Computed values

According to r²SCAN, S5 Si1 Y6 (No. 12) has a second-order elastic constant C11 of 162 GPa, a second-order elastic constant C12 of 46.6 GPa, a second-order elastic constant C13 of 63.5 GPa, a second-order elastic constant C22 of 160 GPa, a second-order elastic constant C23 of 64.3 GPa and a second-order elastic constant C33 of 143 GPa.

At the r²SCAN level, Pa1 Pt1 Rh2 (No. 123) shows an electron occupation of the 5d subshell per platinum atom of 8.7 and a normalized first moment of the occupied Pt 5d projected density of states about EF of -3.74 eV.

According to GGA-PBEsol, TiPt3In2 (P4/mmm) has a resistivity–mean free path product in the basal plane of 12.77 10⁻¹⁶ Ω m², a ρλ along the c-axis of 58.54 10⁻¹⁶ Ω m² and a Poisson's ratio (Voigt–Reuss–Hill average) of 0.403.

According to r²SCAN, S4 Sc2 Sr1 (No. 62) has a lattice thermal conductivity κa at 300 K from r2SCAN BTE calculations of 2.77 W/m-K, a r2SCAN lattice thermal conductivity κL in the b direction at 300 K from the phonon Boltzmann equation of 5.90 W/m-K, a lattice thermal conductivity along the c axis at 300 K (BTE, r2SCAN) of 2.71 W/m-K, a thermal-conductivity-weighted median phonon mean free path at 300 K from r2SCAN BTE calculations of 24.6 nm, an average LTC at 300 K excluding isotope scattering, from r2SCAN Boltzmann transport calculations of 3.82 W/m-K and a four-phonon contribution to the total scattering rate of heat-carrying phonons at 300 K (BTE, r2SCAN) of 5.5 %.

At the r2SCAN+rVV10 level, LiTlTcBr6 (P-31c) shows a Bader partial charge averaged over Li sites of 0.91 e, a Bader partial charge averaged over Tl sites of 0.73 e, a Bader partial charge averaged over Tc sites of 1.43 e and a Bader partial charge averaged over Br sites of -0.51 e.

At the r2SCAN + SOC level, Cs2 Ga6 Ge3 Te14 (No. 164) shows a SOC-induced valence-band spin splitting of 0.00 meV, a valence-band linear Rashba/Dresselhaus spin-splitting coefficient of 0.00 eV Å, an energy separation of the spin-split conduction bands of 0.00 meV and a conduction band spin splitting parameter αc of 0.00 eV Å.

At the GGA-PBEsol level, PdSbTe (P213) shows a crystallographic density Dx of 8.48 g/cm3, an energy above the lowest-energy combination of other phases of -26 meV atom⁻¹ and a density of states at the Fermi level of 0.44 per eV per atom.

According to HSE, Co(In) in ordered In1.5Al0.5O3 (No. 148) has a transition level ε(+1/+2) measured from the VBM of 0.01 eV, a transition level ε(+1/+2) measured down from the CBM of 3.33 eV, a transition level ε(0/+1) measured from the VBM of 0.39 eV, a transition level ε(0/+1) measured down from the CBM of 2.95 eV, a transition level ε(−1/0) measured from the VBM of 1.90 eV and a transition level ε(−1/0) measured down from the CBM of 1.43 eV.

According to CAM-B3LYP, scheelite-type calcium molybdate (No. 88) (on the r2SCAN structure) has a theoretical minimum vertical gap between the valence and conduction bands of 8.09 eV. As measured, it has a band gap of 3.79 eV (tetragonal scheelite, powder, UV-vis diffuse reflectance).

According to r2SCAN+rVV10, Ga1 Pb1 Rb1 Se3 (No. 63) has an energy above the ground-state hull of 74 meV atom⁻¹, an atomization energy per atom of 3.43 eV atom⁻¹, a crystallographic density Dx of 5.39 g/cm3 and a formation energy E_f calculated with spin–orbit coupling (SOC) of -0.875 eV atom⁻¹.

At the GGA-PBEsol level, LiMgLaPd2 (I-4m2) (+0.8% uniaxial strain along [100]) shows a V/N of 19.9 Å3/atom.

At the HSE level, Bi1 Er1 O3 (No. 62) (remark: 4f moments left out) shows a total magnetic moment per atom of 0.00 μB per atom.

According to r2SCAN+U, Cl5 Cs1 U1 (No. 15) has an avg. Bader vol. (Cs) of 41.1 Å3, an avg. Bader vol. (U) of 19.2 Å3 and an avg. Bader vol. (Cl) of 35.7 Å3.

According to r²SCAN, Zn0.7Mg0.3O glass (remark: a learned potential made the glass) has a low-frequency dielectric constant of 11.351.

According to LDA+SOC, TiAg2In (Fm-3m) has a DOS near EF (about ±0.2 eV) of 0.615 states/eV per atom and an average vF of 3.643 10⁵ m/s.

According to r2SCAN+U and HSE06, B4 La1 Mo3 O12 (No. 155) (remark: signs depend on the cell's orientation) has a piezoelectric strain constant d11 of 11.7 pC/N and a piezoelectric strain constant d14 of -28.3 pC/N.